First-principles data

[r2SCAN shifted to the HSE06 gap] KCuPd2F8 in P-1, #2: onset of direct absorption at 10 per μm = 1.96 eV, efficiency of an ideal solar cell 0.5 μm thick by direct absorption = 18.8 %
[a thermal average over PBEsol's bands (fitted to HSE06's, with spin-orbit coupling)] Mg2Al2Se3S2 in P-3m1, #164: holes' conductivity mass on HSE06's bands = 0.719 mₑ
[DFT-HSE06] Ni2PdSn in Cmcm, on the lattice of Ni2AuSn: calculated band gap = 0.00 eV
[DFT-r2SCAN] MnTiVSe2S2 in Cm, #8, (010)-oriented surface, terminated by MnTiVSe2S2 over MnTiVSe2S2: moment within spheres of topmost atoms (Mn) = 4.07 μB, moment within spheres of topmost atoms (V) = 1.57 μB
[r2SCAN+rVV10] C28H24CoN4O10 in P-1, #2: distance to the next valence band of its spin = 0.04 eV
[r2SCAN+rVV10] TlErTe2 in R-3m, #166: elastic constant (C11) = 67.3 GPa, elastic constant (C12) = 17.8 GPa, elastic constant (C13) = 25.9 GPa, elastic constant (C33) = 60.9 GPa, elastic constant (C44) = 30.3 GPa, elastic constant (C14) = 13.1 GPa
[r2SCAN shifted to the HSE06 gap] Na2SrAl4Si4O16 in Iba2, #45: onset of direct absorption at 1 per μm = 7.40 eV, calculated onset above band gap = 0.78 eV, onset of direct absorption at 10 per μm = 8.16 eV, direct absorption at 589 nm = 0.00 per μm, efficiency of an ideal solar cell 0.5 μm thick by direct absorption = 0.0 %
[DFT-r2SCAN] Dy3Ga5 in Pnma, #62: states at the Fermi level = 0.46 per eV per atom
[Boltzmann equation in r2SCAN, with Mg's mass set to 65.4] double perovskite barium magnesium tungstate, temperature: 300, mass of: Mg, mass: 65.4: share of the lattice thermal conductivity that is tunnelling between modes at 300 K by the Boltzmann equation in r2SCAN, with one element's mass changed = 3.73 %, share of the heat-carrying phonons' scattering that is by four-phonon collisions at 300 K by the Boltzmann equation in r2SCAN, with one element's mass changed = 6.7 %, free path beyond which half of the heat is carried at 300 K by the Boltzmann equation in r2SCAN, with one element's mass changed = 26.9 nm, lattice thermal conductivity along a at 300 K by the Boltzmann equation in r2SCAN, with one element's mass changed = 6.64 W/(m K), lattice thermal conductivity along b at 300 K by the Boltzmann equation in r2SCAN, with one element's mass changed = 6.64 W/(m K), lattice thermal conductivity along c at 300 K by the Boltzmann equation in r2SCAN, with one element's mass changed = 6.64 W/(m K)
[Meep, on r2SCAN] BaAu10Pb in I4_1/amd, #141: wire-grid extinction ratio at 365 nm = 21.0 dB, wire-grid transmittance at 365 nm = 64 %
[rev-vdW-DF2] Ta2PdS6 in C2/m, #12, Te substitutional on S (site 2 of 3), 1 in 18 (remark: doubtful: it includes the strain energy of another functional's geometry): substitution energy = 1.36 eV
[r2SCAN+U+rVV10] RbKNiBr4 in P2_1/m, #11: electron density of states mass = 16 m_e, effective density of conduction states at 300 K = 1.5e+21 per cm³, distance to the next conduction band of its spin = 0.00 eV, hole mass = 5.4 m_e, hole density of states mass = 4.9 m_e, effective density of valence states at 300 K = 2.8e+20 per cm³
[DFT-r2SCAN] Cu10Zn in C2/m, #12: reflectance (450 nm) = 57 %, reflectance (550 nm) = 68 %, reflectance (633 nm) = 77 %, reflectance (650 nm) = 81 %
[r2SCAN+U] pyroxmangite (manganese metasilicate), (100)-oriented surface, terminated by O (out of MnO3) over Mn (out of MnO), O (out of MnO), MnO2 (out of MnO3) and Si: filled surface states above valence top = 0.32 eV, empty surface states below conduction bottom = 0.45 eV, tensile surface stress averaged over directions = 1.2 N/m
[DFT-r2SCAN] Ga2Al3P4As in Imm2: lowest optical phonon at the zone centre (negative if imaginary) = 81.30 cm⁻¹
[DFT-r2SCAN] MgCdZn2Se4 in I-42m, #121: energy of formation = -0.97 eV per atom
[DFT-r2SCAN] Hf2TaSi2 in P4/mbm: field gradient Vzz (Hf) = -11.1 ×10²¹ V/m², field gradient's asymmetry (Hf) = 0.31, quadrupole coupling size (Hf) = 907 MHz, highest NQR line (Hf) = 192 MHz, field gradient Vzz (Ta) = 3.22 ×10²¹ V/m², field gradient's asymmetry (Ta) = 0.00
[r2SCAN+U] 2H-cuprous ferrite in P6_3/mmc, #194: volume = 11.4 Å³ per atom [experimental value: volume 11.42 Å³/atom (diffraction)]
[DFT-r2SCAN] Co3VSe2S2 in Cmm2, #35: shear modulus = 23.9 GPa, Young's modulus = 60.1 GPa, Poisson ratio = 0.26, density = 4.77 g/cm³, hydrostatic bulk modulus = 40.3 GPa, universal anisotropy index = 0.63
[r2SCAN+rVV10] BaSb in P-6m2, #187: mean phonon frequency (Ba) = 82 cm-1, mean phonon frequency (Sb) = 90 cm-1
[DFT-r2SCAN] CaSn5 in P6/mmm, #191, 119Sn Mössbauer spectroscopy: mean isomer shift against CaSnO3 or SnO2 = 2.60 mm/s
[r2SCAN+rVV10] Sr3BiP in Pnma, #62: rms displacement along one axis at 298 K (Sr) = 0.133 Å, rms displacement along one axis at 298 K (Bi) = 0.134 Å, rms displacement along one axis at 298 K (P) = 0.105 Å
[DFT-r2SCAN] Ca4Au10In3 in Cmce, #64: unscreened plasma energy of free electrons = 3.20 eV, least unscreened plasma energy over polarisations = 3.09 eV, lowest plasmon = 10.89 eV, plasmonic quality −ε1/ε2 at 633 nm = 1.0, sunlight absorbed by an opaque piece = 27 %, daylight through a 10 nm film = 28 %
[DFT-HSE06] CrFeRu2 in P4/mmm: calculated band gap = 0.00 eV